First-principles data

r2SCAN+U gives Ti2Cr2O7 in C2/m a formation energy per atom of -2.73 eV/atom.
r2SCAN gives Ga2InSr8 in Imm2 a formation energy per atom of -0.29 eV/atom.
MACE-MPA-0 (machine-learned potential) predicts that Cr2V5Nb5 in Pmma (2 + 2 superlattice) has a formation energy per atom of 0.05 eV/atom.
r2SCAN+rVV10 gives AgBaTeSe3 in P2_1/m a formation energy per atom of -0.77 eV/atom.
vdW-DF-cx gives Cs2HgSn3Se8 in P212121 a formation energy per atom of -0.59 eV/atom.
r2SCAN+rVV10 predicts that HgAg3K3Br8 in R-3m has a formation energy per atom of -1.04 eV/atom.
r2SCAN gives TaHfO3N in Cm a formation energy per atom of -2.89 eV/atom.
r2SCANh gives FeF3 in I-4 a formation energy per atom of -2.50 eV/atom. When FeF3 (D0_12, R-3c) is measured, the formation enthalpy is -1041.8 kJ/mol, or -2.6994 eV/atom (298 K).
PET-OMat-S (machine-learned potential) predicts that Pt2Co2Fe3Mn3 in P4mm has a formation energy per atom of -0.08 eV/atom.
r2SCAN predicts that MoNiSr2O6 in I4/m has a formation energy per atom of -2.53 eV/atom. Measurements on it find a formation enthalpy of -2418 kJ/mol (powder, 298.15 K, drop solution calorimetry).
r2SCAN+U predicts that double perovskite NbCrSr2O6 has a formation energy per atom of -3.13 eV/atom.
TM gives Sr4CaTe5 in R-3m (remark: doubtful: it includes the strain energy of another functional's geometry) a formation energy per atom of -1.79 eV/atom.
r2SCAN gives PdGe2 in Cmce a formation energy per atom of -0.14 eV/atom.
r2SCAN predicts that Ru5Mn in P-62m has a formation energy per atom of 0.01 eV/atom.
LDA gives ordered Na2AgBr1.5Cl1.5 in Amm2 (remark: doubtful: it includes the strain energy of another functional's geometry) a formation energy per atom of -1.39 eV/atom.
SG4 gives Mo3Ta2S5Se5 in Cm (remark: doubtful: it includes the strain energy of another functional's geometry) a formation energy per atom of -0.88 eV/atom.
r2SCAN gives CaSc5Ag6 in Immm a formation energy per atom of -0.25 eV/atom.
BEEF-vdW gives Co4S3OCl4 in P3m1 a formation energy per atom of -0.57 eV/atom.
PET-OMATPES (a learned potential that was trained on r2SCAN), at its own relaxed structure and not DFT's predicts that Pt5Se4 in P21/c has a formation energy per atom of -0.37 eV/atom. In the lab, it shows a formation enthalpy of -58 kcal/mol (298 K).
r2SCAN predicts that SnZn2CuSr in Imm2 has a formation energy per atom of -0.28 eV/atom.
r2SCAN predicts that SnIn3Sr4 in Pmm2 has a formation energy per atom of -0.63 eV/atom.
r2SCAN gives LiBH4 phase III a formation energy per atom of -0.35 eV/atom. Experimentally, LiBH4 (Pnma) has a formation enthalpy of -44.6 kcal/mol (single crystal, 298 K).
AM05 predicts that CaMg2Au2 in I4/mmm has a formation energy per atom of -0.56 eV/atom.
r2SCAN+U predicts that ZnCuP2O7 in P-1 has a formation energy per atom of -2.10 eV/atom.
rev-vdW-DF2 predicts that ordered Sr2Zn0.5Cd0.5As2 in Cm (remark: doubtful: it includes the strain energy of another functional's geometry) has a formation energy per atom of -0.97 eV/atom.
r2SCAN+rVV10 predicts that Sn4Te3Se in Cmmm has a formation energy per atom of -0.31 eV/atom.
r2SCAN+rVV10 predicts that CeLiRbBr6 in P-31c has a formation energy per atom of -1.81 eV/atom.
r2SCAN gives InAg3 in P6_3/mmc a formation energy per atom of -0.05 eV/atom.
r2SCAN gives Sc2Ge2O7 in P2_1/c a formation energy per atom of -2.74 eV/atom.
SCAN+rVV10 gives NbTe2 in P6_3/mmc a formation energy per atom of -0.45 eV/atom.
r2SCAN predicts that In3AuNi in P2/m has a formation energy per atom of -0.17 eV/atom.
r2SCAN predicts that InSc2CuN in P4/mmm has a formation energy per atom of -0.82 eV/atom.